DFT results

We ran GGA-PBEsol on Sc₂C [R-3m] and found that its θ_D from elastic constants is 472.8 K.

We ran HSE06 hybrid DFT on Mg₂TiGeO₆ [R3] and found that its ΔH_f is -2.62 eV per atom.

When FeIn3Ti2O10 [P21] is calculated with r2SCAN+U, the C11 is 397 GPa, the C12 is 168 GPa, the C13 is 117 GPa, the C22 is 324 GPa, the C23 is 115 GPa and the C33 is 268 GPa.

We ran GGA-PBEsol on VPd₂Ag [Fmmm] and found that its magnetic moment per atom is 0.00 Bohr magnetons per atom.

When Mg₆CuIn₂ [P-62m] is calculated with r2SCAN meta-GGA, the spectral width of the hyperbolic regime is 0.00 eV and the mean interband ε″ (800–2500 nm) is 55.

When the (0001) surface plane of SrZr₄(AsO₄)₆ [R-3] (Zr termination above 3 O and 3 O, from the bulk band edges) is calculated with r2SCAN meta-GGA, the surface electron affinity χ is 2.82 eV.

When In₃Al₂As₂NP₂ [Cm] is calculated with PET-OMAD-S (machine-learned potential), the polycrystalline shear modulus in the Voigt-Reuss-Hill approximation is 35.40 GPa, the VRH-averaged elastic modulus E is 91.53 GPa, the frequency of the highest optical mode at Γ in the computed cell is 668.9 1/cm, the mixing energy relative to In₃Al₂N₃P₂ and In₃Al₂As₃P₂ in the Cm structure is 0.786 meV atom⁻¹, the Hill-averaged Poisson ratio is 0.293 and the longitudinal sound velocity v_l (polycrystalline) is 5.028 km/s.

When the Va_Rh⁰ defect (site 2 of 2) in RuRh₃Al₄ [Pmmm] (32-atom cell, from the pure elements) is calculated with MACE-MPA-0 (machine-learned potential), the ΔE_f is 2.35 eV.

When KBiMgBr₆ [P312] is calculated with r2SCAN shifted to the HSE06 gap with spin–orbit coupling, the direct optical absorption onset E_onset at 1 μm⁻¹ is 3.13 eV, the calculated onset energy in excess of the band gap E_g is 0.02 eV, the direct optical absorption onset E_onset at 10 μm⁻¹ is 3.29 eV, the 589 nm absorption coefficient due to k-conserving transitions is 0.00 per μm and the ideal solar conversion efficiency of a 0.5 micron thick PV cell without phonon-assisted absorption is 3.2 %.

We ran GGA-PBEsol on CaPtSiGe₂ [I4mm] (remark: without LO-TO splitting) and found that its highest-frequency Γ mode without LO–TO splitting is 380 1/cm.

When hole-type charge carriers in Ta₃B₂ [P4/mbm] is calculated with r2SCAN with spin–orbit coupling (remark: The undoped crystal's own electrons and holes change the coefficient by 10 μV/K or more up to 10²¹ per cm³ at 300 K, up to 10²¹ at 600 K and up to 10²¹ at 900 K, and the second set's often at heavier doping and lower temperature too. Those values hang on the overlap, and on giving electrons and holes the same relaxation time. r2SCAN can close a real gap), the thermoelectric power at 600 K and a carrier density of 1e+18 cm⁻³ is 10 μV K⁻¹, the thermoelectric power at 600 K and a carrier density of 1e+19 cm⁻³ is 10 μV K⁻¹, the thermoelectric power at 600 K and a carrier density of 1e+20 cm⁻³ is 10 μV K⁻¹ and the thermoelectric power at 600 K and a carrier density of 1e+21 cm⁻³ is 9 μV K⁻¹.

When the W_Ti defect in TiFe₃C [Pm-3m] (1 in 8) is calculated with r2SCAN meta-GGA, the substitutional energy is 1.75 eV.

We ran r2SCAN with HSE06 band edges on Ba vacancy in BaAl2(P2O7)2 [P-1] and found that its PL FWHM (300 K, electron capture, initial charge -1) is 0.87 eV.

We ran HSE06 hybrid DFT on Co₃CrO₈ [Cc] and found that its calculated minimum direct energy gap is 1.73 eV.

When nitratine (NaNO3) [R-3c] is calculated with r2SCAN meta-GGA, the C11 is 69.7 GPa, the C12 is 24.1 GPa, the C13 is 20.9 GPa, the C33 is 36.6 GPa, the C44 is 16.7 GPa and the C14 is 11.2 GPa. When it is measured, the C11 is 54.6 GPa (nitratine, single crystal, 298 K), the C12 is 18.9 GPa (nitratine, single crystal, 298 K), the C13 is 19.3 GPa (nitratine, single crystal, 298 K), the C33 is 37.4 GPa (soda niter, single crystal, 298 K) and the C44 is 12 GPa (by ultrasonic pulse echo, on a single crystal).

When Y₂Cr₃O₁₂ [Fddd] is calculated with r2SCAN meta-GGA, the E_hull is 13 meV atom⁻¹, the E_coh is 5.58 eV per atom and the ρ is 3.69 g/cm^3.